First-principles data

* phenakite-type LiGaSiO4: HSE06 computed band gap 6.15 eV
* Pb(111) on Sr2TiO4(001) (K2NiF4 structure): r²SCAN+rVV10 interfacial separation 3.01 Å
* Ga2AlTe3 (space group C2/m, no. 12): HSE06 + SOC undoped conductivity σ divided by scattering time τ at 900 K 8.1e-05 ×10¹⁸ per Ω m s
* BaCu2SnS4 (space group P3121, no. 152): r²SCAN V/N 23.2 Å3/atom
* Pb3SnS3Se (space group R3m, no. 160): optB88-vdW ΔEf -0.67 eV atom⁻¹
* BaSrNiO4 (space group I4mm, no. 107): r²SCAN T_MFA 482 K, Curie–Weiss θ 482 K, width of the magnon spectrum 744 meV
* Na2SmSbS4 (space group P2/m, no. 10): r²SCAN shifted to the HSE06 gap (remark: 4f levels left out) computed energy difference ΔE (absorption onset minus band gap) 0.36 eV, direct absorption onset at α = 10 μm⁻¹ 3.07 eV, α_dir(589 nm) 0.00 per μm, ideal solar cell efficiency η (thickness L = 0.5 μm, direct absorption) 12.1 %
* Sb2AsS2 (space group C2/m): r²SCAN+rVV10 V/N 24.5 Å3/atom; vs expt.: volume = 24.04 Å³/atom (diffraction)